Computed values

1. tetragonal Ga2NpCl6 in P42/mnm: r2SCAN+U dNN(Np–Cl) 2.60 Å, dNN(Ga–Cl) 2.88 Å
2. rhombohedral Ti3MoC3N in R3m, -2.25% (10-10) biaxial strain: r2SCAN (10-10) out-of-plane strain 1.328 %
3. ScHf2ZrN4 in P2/m, neutral Hf vacancy (site 1 of 2), 32-atom cell, from the pure elements: LDA (remark: doubtful: it includes the strain energy of another functional's geometry) defect formation enthalpy ΔHf 4.27 eV
4. tetragonal Rh3PtAl4 in P4/mmm: r2SCAN B0 212 GPa
5. orthorhombic tin selenide in Pnma: r2SCAN+rVV10 shear modulus 22 GPa, Young's modulus E 54 GPa [observed: shear modulus 16 GPa (α), Young's modulus 39 GPa (α)]
6. orthorhombic TlCuZrTeS2 in Cmcm: r2SCAN+rVV10 solar absorptance αs (opaque) 65 %, visible transmittance T_vis at a film thickness of 10 nm 38 %, width of the photon-energy range with hyperbolic dispersion 0.00 eV, mean interband ε″ (800–2500 nm) 1.6
7. monoclinic BaY5Bi6 in C2/m: r2SCAN+rVV10 Ba 5p orbital occupancy per atom 6.0, Ba 5p-band center vs. EF (occupied states) -12.98 eV, Y 4d orbital occupancy per atom 1.9, Bi 6s orbital occupancy per atom 1.7, Bi 6s-band center vs. EF (occupied states) -10.11 eV, Bi 6p orbital occupancy per atom 4.0
8. film of cubic YSe(100) on orthorhombic IrGe(001), coincidence cell 2: r2SCAN+rVV10 work of separation 2.10 J m⁻², shortest nearest-neighbor distance across the interface 2.83 Å, work function of YSe minus that of IrGe -2.01 eV
9. rhombohedral ordered ZnSe0.8S0.2 in R3m: HSE06 computed smallest direct gap 2.46 eV, computed Eg (with SOC) 2.32 eV, computed lowest direct bandgap including spin-orbit interaction 2.32 eV [observed: ZnSe0.8S0.2 (P63mc): band gap 2.84 eV (nanostructure, UV-vis absorption edge)]
10. monoclinic Ba3SrAu in Cm: r2SCAN d ln M/d ln V 0.21
11. hexagonal NpBeP in P63/mmc, 237Np Mössbauer effect: r2SCAN isomeric shift of Np referred to NpAl2 16 mm/s
12. Sc2VInC in P4/mmm: r2SCAN imaginary part of the dielectric constant due to interband transitions at 0.5 eV 13, imaginary part of the dielectric constant due to interband transitions at 0.75 eV 16, imaginary part of the dielectric constant due to interband transitions at 1 eV 18, imaginary part of the dielectric constant due to interband transitions at 1.25 eV 23, imaginary part of the dielectric constant due to interband transitions at 1.5 eV 22, imaginary part of the dielectric constant due to interband transitions at 2 eV 18
13. rhombohedral Ba2CoB6O12 in R-3, neutral vacant boron site (Va_B), boron chemical potential at its upper limit: r2SCAN+U total magnetic moment change ΔM 1 Bohr magnetons
14. Zr3ZnO in Cmcm, (001) surface, ending in ZrZn over Zr and, on the other side, ending in Zr over O: r2SCAN averaged surface energy E_surf 1.93 J m⁻², mean tensile surface stress τ (in-plane average) 2.9 N/m
15. tetragonal Sr2AlO3F in P4/nmm: r2SCAN formation energy from the elements -3.43 eV/atom
16. hexagonal Al5Si in P-62m: r2SCAN Al 3p orbital occupancy per atom 2.0, Al 3p-band center vs. EF (occupied states) -4.82 eV, Si 3p orbital occupancy per atom 2.6, Si 3p-band center vs. EF (occupied states) -4.44 eV